Simulation summary

We ran PET-MAD-S 1.6 (machine-learned potential) on Ag$_{2}$CuAlTe$_{4}$ (silver copper aluminum telluride) (I$\bar{4}$) and found that its bulk modulus is 48 GPa. We ran r²SCAN shifted to the HSE06 gap on RbBrF$_{2}$ (R$\bar{3}$m) and found that its ordinary refractive index at 589 nm is 1.41 and its n$_{c}$(589 nm) is 1.74. We ran r²SCAN with HSE06 band edges on $\mathrm{F_{O}}$ in benitoite-type BaSi$_{4}$O$_{9}$ (Wyckoff position 6k (0.4, 0.26, 0.25), at the defect's most favourable chemical potential limit) and found that its energy of defect formation with the Fermi level at the gap centre is 1.74 eV. When a (103) slab of Cu$_{2}$GaAlSe$_{4}$ (copper gallium aluminum selenide) (I$\bar{4}$2m) (terminated by half a layer of Cu over Se and Ga, from the bulk band edges) is calculated with HSE06, the valence band maximum below the vacuum level is 5.50 eV. We ran r²SCAN on intermetallic YSc$_{2}$Rh$_{4}$Zn (R$\bar{3}$m) and found that its small-sphere absorption in water over the 400–700 nm range is 19 μm²/μm³ and its small-sphere absorption in water over the 700–1350 nm range is 5.3 μm²/μm³. We ran r²SCAN on Na3SbS3 (P213) and found that its position of the strongest infrared absorption band is 312 cm^-1, its intensity of the strongest IR band is 443 km/mol, its IR intensity summed over all modes is 1911 km/mol and its maximum polar-mode LO frequency ω$_{LO}$ is 355 cm^-1. We ran HSE06 on pyrite-type RuS$_{2}$ and found that its mean atomic volume is 14.6 Å3/atom. In experiments on it, the volume is 14.72 Å³/atom (diffraction). We ran r²SCAN on Li2YBiS4 (P2/m) and found that its b-axis electron effective mass is 0.22 m₀, its effective mass of electrons along the crystallographic c axis is 0.49 m₀ and its electron effective mass perpendicular to the bc plane is 16 m₀. When BaNb$_{2}$O$_{3}$(PO$_{4}$)$_{2}$ (R$\bar{3}$c) is calculated with r²SCAN, the n(O 2p) per atom summed over filled states is 5.0 and the DOS-weighted average of E − E$_{VBM}$ over occupied O 2p states is -2.54 eV. We ran PBEsol on Cu$_{2}$ScInS$_{3}$Te (P1) and found that its direction-averaged hole mass m$_{h}$ (harmonic mean) is 0.323 m₀, its Voigt–Reuss–Hill shear modulus is 20.20 GPa, its polycrystalline Young's modulus (Hill) is 53.99 GPa, its frequency of the highest optical mode at Γ in the computed cell is 361.4 cm^-1, its ν$_{H}$ is 0.337 and its longitudinal sound speed in the polycrystalline material is 4.088 km/s. When Lu2AlSi2 (Immm) is calculated with AM05 (remark: doubtful: it includes the strain energy of another functional's geometry), the formation energy is -0.77 eV atom⁻¹. We ran r²SCAN+rVV10 on the MgF$_{2}$ (101) [P4$_{2}$/mnm]/MoS$_{2}$ (0001) [P6$_{3}$/mmc] interface and found that its interfacial work of separation is 0.28 J/m^2, its smallest cross-interface atomic separation is 3.00 Å and its interfacial dipole shift is 0.19 eV. We ran r²SCAN on Y5Co2B6 (R-3m) and found that its ħω_p is 2.06 eV, its rms Fermi velocity ⟨v_F²⟩^(1/2) is 2.68 ×10⁵ m/s, its ρ$_{0λ}$ product is 33.4 ×10⁻¹⁶ Ω m², its plasma frequency along the direction where it is lowest is 1.14 eV, its maximum Drude plasma frequency is 2.40 eV and its ρλ along the most favorable axis is 25.3 ×10⁻¹⁶ Ω m². When intermetallic MoFe$_{6}$Al$_{5}$ (Immm) is calculated with r²SCAN, the Mo-4d N(E$_{F}$) per eV per Mo atom is 0.40, the Fe-3d N(E$_{F}$) per eV per Fe atom is 0.83 and the Al-3p N(E$_{F}$) per eV per Al atom is 0.15. We ran r²SCAN on AgMg2GaTe4 (I-42m) and found that its net magnetic moment μ is 0.00 μB/atom. We ran r²SCAN+rVV10 on CaSn$_{4}$Te$_{5}$ (calcium tin telluride) (I4/mmm) and found that its mean atomic volume is 31.9 Å3/atom. We ran r²SCAN+rVV10 on Pm-3m HfRu(110) on P4mm BaTiO3(110) (remark: this method failed a lab check: work of separation) and found that its interfacial work of separation is 2.35 J/m^2. We ran optPBE-vdW on As substituting for Te (site 1 of 2) in TiTe2 (P63mc) (1 in 16) and found that its energy of substitution is 0.66 eV. When Ac$_{3}$RuO$_{6}$(BO$_{3}$) (P6$_{3}$) is calculated with r²SCAN, the hull distance is 5 meV per atom, the crystal binding energy relative to isolated atoms is 6.32 eV atom⁻¹, the mass density is 7.54 g cm⁻³ and the ΔE$_{f}$ with SOC is -2.842 eV atom⁻¹. We ran r²SCAN on CaAg$_{3}$F$_{6}$ (calcium silver fluoride) (Cmmm) and found that its hull distance is 62 meV per atom, its crystal binding energy relative to isolated atoms is 3.68 eV atom⁻¹ and its mass density is 5.03 g cm⁻³. When Mn$_{3}$Ni$_{12}$As (manganese nickel arsenide) (Im$\bar{3}$m) is calculated with r²SCAN, the max. atomic moment is 3.53 μ_B, the magnetisation μ$_{0M}$ is 1.17 T, the magnitude of the spin polarization at the Fermi level is 16 % and the energy change from FM to the most stable non-FM ordering is 60 meV per magnetic atom. When intermetallic Ba$_{6}$Pd$_{2}$Zn (P$\bar{3}$1m) is calculated with r²SCAN, the formation energy is -0.32 eV atom⁻¹. When In$_{3}$SeF$_{7}$ (P3m1) is calculated with HSE06, the calculated E$_{g}$ (direct) is 3.96 eV and the bandgap calculated with spin–orbit coupling (SOC) is 3.79 eV. When NaAgPbF6 (P42nm) is calculated with r²SCAN, the energy offset between the first and second valence bands is 0.00 eV. When CuSiF$_{6}$·4H$_{2}$O (P2$_{1}$/c) is calculated with r²SCAN+rVV10, the E(VB) − E(VB−1) in the spin channel of the valence-band maximum is 0.00 eV and the magnitude of the VBM offset between spin channels is 0.66 eV. We ran r²SCAN on RbHg$_{2}$F$_{5}$ (rubidium mercury fluoride) (Cmcm) and found that its m$_{e}$* is 0.53 m₀. When cubic CaTiO$_{3}$ is calculated with PBEsol (remark: without LO-TO splitting), the top zone-centre optical mode is 589 cm^-1. We ran r²SCAN+rVV10 on Na$_{4}$MnPu$_{3}$Se$_{8}$ (sodium manganese plutonium selenide) (R$\bar{3}$m) and found that its absolute local spin moment on Mn including SOC is 4.47 μ_B, its absolute local spin moment on Pu including SOC is 4.43 μ_B and its total m$_{s}$ (with SOC) is 18.56 μB per formula unit. When C$_{5}$FeO$_{5}$ (C2/c) is calculated with HSE06+D3 (remark: doubtful), the direction-averaged hole mass m$_{h}$ (harmonic mean) is 6.817 m₀. When the Ni$_{2}$Si (101) [Pnma]/InN (10$\bar{1}$0) [P6$_{3}$mc] interface is calculated with r²SCAN+rVV10, the smallest cross-interface atomic separation is 1.74 Å and the interfacial dipole shift is 0.47 eV. When MnP-type NiGe ((010) biaxial strain, ε = +1.6%) is calculated with HSE06, the lowest zone-center optical phonon frequency (negative if imaginary) is 109.4 cm^-1. We ran r²SCAN, from the elastic constants on LiPN$_{2}$ (I$\bar{4}$2d) and found that its compressional wave speed in the polycrystal is 9.90 km/s, its shear-wave speed in the polycrystal is 6.03 km/s and its Debye characteristic temperature from elastic data is 935 K.